amorphous Al58Hf42 oxide / r²SCAN with HSE06's shift (remark: a learned potential made the glass) / calculated Tauc-plot optical bandgap 5.727 eV / index of refraction (n) for 633 nm light 1.888
orthorhombic Sc$_{2}$RuPdGa$_{4}$ (#38) / r²SCAN / average Bader volume of Sc 11.5 Å3 / average Bader volume of Ru 21.7 Å3 / average Bader volume of Pd 21.0 Å3 / average Bader volume of Ga 17.0 Å3
hexagonal yttrium hexacyanocobaltate (#194) / r²SCAN / strongest IR peak position 2213 cm-1 / I$_{IR}$ of the strongest band 2266 km/mol / total intensity of the IR-active modes 5019 km/mol / maximum polar-mode LO frequency ω$_{LO}$ 2232 cm-1
Sc2Co2Sn (Immm) / r²SCAN / density ρ 6.28 g/cm³
LaAl$_{x}$Sc$_{1-x}$O$_{3}$ (x = 0.75)/PbZr$_{x}$Ge$_{1-x}$O$_{3}$ (x = 0.25) heterostructure, pseudomorphic on LaAl$_{0.75}$Sc$_{0.25}$O$_{3}$(001) / a dielectric-dependent hybrid + spin-orbit coupling (remark: this method failed a lab check: barrier for electrons) / conduction band offset (PbZr$_{0.25}$Ge$_{0.75}$O$_{3}$ relative to LaAl$_{0.75}$Sc$_{0.25}$O$_{3}$) -1.683 eV
trigonal SrCa$_{2}$Se$_{3}$ (#164), Br at the Se position, site 1b at 0 0 0.5 / r²SCAN+rVV10 with HSE06 band edges / (+/0) CTL above the VBM 2.92 eV / (+/0) CTL below the CBM 0.05 eV
triclinic Bi$_{2}$S$_{6}$O$_{21}$ (10$\bar{1}$) (#2), terminated by O over O (out of S$_{2}$O$_{2}$), O, O, S$_{2}$O (out of S$_{2}$O$_{2}$) and 2 O, from the bulk band edges / r²SCAN / surface ionization potential 8.8 eV
hexagonal yttrium indium oxide (#194) / HSE06 / calculated band gap 3.6 eV [lab value: YInO3 (P63cm): band gap = 3.8 eV (powder, diffuse reflectance edge)]
LaHCl2 (P63/mmc) / r²SCAN+D3(BJ) / lowest zone-center optical phonon frequency (negative if imaginary) 21.96 cm-1
trigonal CaCoOsO$_{6}$ (#149) / r²SCAN+U / volume 12 Å^3/atom
trigonal In$_{2}$Te (02$\bar{2}$1) (#164) / r²SCAN+rVV10 / γ$_{surf}$ 0.4 J m⁻²
monoclinic InSbS (#12), isolated sheet, 2 layers / mTASK / calculated band gap 2.6 eV
La2Ni4BiAs3 (P-4m2) / r²SCAN / density of states at the Fermi level with spin-orbit coupling 0.49 per eV per atom
triclinic CuMn$_{2}$CrO$_{6}$ (#1) / r²SCAN+U (remark: without LO-TO splitting) / maximum zone-center phonon frequency (no LO-TO splitting) 640 cm-1
strontium titanate (100) [Pm$\bar{3}$m] covered by potassium(110) [Im$\bar{3}$m] / r²SCAN+rVV10 / minimum atom–atom distance between film and substrate 2.64 Å / interface dipole barrier -1.48 eV
Pnma PtSi(100) on Pm-3m TiRu(100) / r²SCAN+rVV10 / ideal work of separation 4.42 J m⁻² / minimum atom–atom distance between film and substrate 2.33 Å / ΔΦ (PtSi relative to TiRu) 0.96 eV
orthorhombic V$_{5}$B$_{6}$ (#65) / PBEsol / density of states within about 0.4 eV of the Fermi energy 0.372 states/eV per atom
cubic SrTiO3 (Pm-3m), Hf on Sr's site / DD-RSH-CAM (remark: further charges may be stable; The perfect crystal gains by a distortion that a defect or a carrier set off in another calculation, so it is probably unstable at 0 K, and these numbers are for the undistorted form) / full width at half maximum of the emission band at 300 K for hole capture at charge +1 0.75 eV
Nb5Se8 (C2/m) / r²SCAN / average Bader charge of Nb 1.42 e / average Bader charge of Se -0.89 e
AgIn2SbTe2 (Cmc21), Sb vacancy, in the growth that favours it most / r²SCAN+rVV10 with HSE06 band edges / energy of formation for net charge 0 with the electron chemical potential at the VBM 0.93 eV / energy of formation for net charge -1 with the electron chemical potential at the VBM 1.00 eV
ReB3 (R-3m), -3% biaxial strain in the (0001) plane / PBEsol / volume 9 Å^3/atom
tetragonal Pt$_{12}$AgSn$_{3}$ (#123) / r²SCAN / average Bader charge of Pt -0.34 e / average Bader charge of Ag 0.31 e / average Bader charge of Sn 1.25 e
ScNaV2O7 (C2) / HSE06 / formation energy per atom -2.8 eV/atom
monoclinic Ga$_{2}$TiO$_{5}$ (#4) / r²SCAN (remark: signs depend on the cell's orientation) / ionic contribution to the Pockels coefficient r$_{22}$ -1.21 pm/V / ionic contribution to the Pockels coefficient r$_{43}$ -0.76 pm/V / ionic contribution to the Pockels coefficient r$_{52}$ -1.01 pm/V / ionic contribution to the Pockels coefficient r$_{61}$ -0.69 pm/V / ionic contribution to the Pockels coefficient r$_{41}$ 0.27 pm/V / ionic contribution to the Pockels coefficient r$_{12}$ 0.05 pm/V
monoclinic C$_{8}$H$_{16}$Au$_{2}$N$_{8}$Ni (#12) / r²SCAN+rVV10 / closest N–H contact distance 1.02 Å / closest C–H contact distance 1.09 Å / closest C–N contact distance 1.16 Å / closest Au–C contact distance 1.98 Å / closest Ni–N contact distance 2.09 Å
SnS on SnSb2Te4 / HSE06 with r²SCAN's spin-orbit shift / calculated energy gap of SnSb$_{2}$Te$_{4}$ 0.585 eV / calculated energy gap of SnS 2.13 eV
trigonal ordered Hf$_{1.5}$Ti$_{0.5}$BiP (#156) / SG4 / formation energy per atom -0.9 eV/atom
rhombohedral boron carbide / vdW-DF3-opt2 / C33 523 GPa / C44 142 GPa / C66 191 GPa
tetragonal CoBe$_{3}$ (#139) / r²SCAN / ρλ along the worst axis 32.1 ×10⁻¹⁶ Ω m² / transport spin polarization P$_{t}$ 100 %
RbOsBr6 (R-3m) / r²SCAN+rVV10 / energy above the convex hull 10 meV per atom / atomization energy per atom 2.97 eV/atom / density ρ 4.98 g/cm³ / formation energy E$_{f}$ calculated with spin–orbit coupling (SOC) -0.684 eV/atom
monoclinic YAuO$_{3}$ (#11) / r²SCAN / bulk modulus 102 GPa
triclinic Pb$_{2}$Sn$_{2}$HgTe$_{5}$ (#1) / PET-OMAD-S (machine-learned potential) (remark: without LO-TO splitting) / maximum zone-center phonon frequency (no LO-TO splitting) 110 cm-1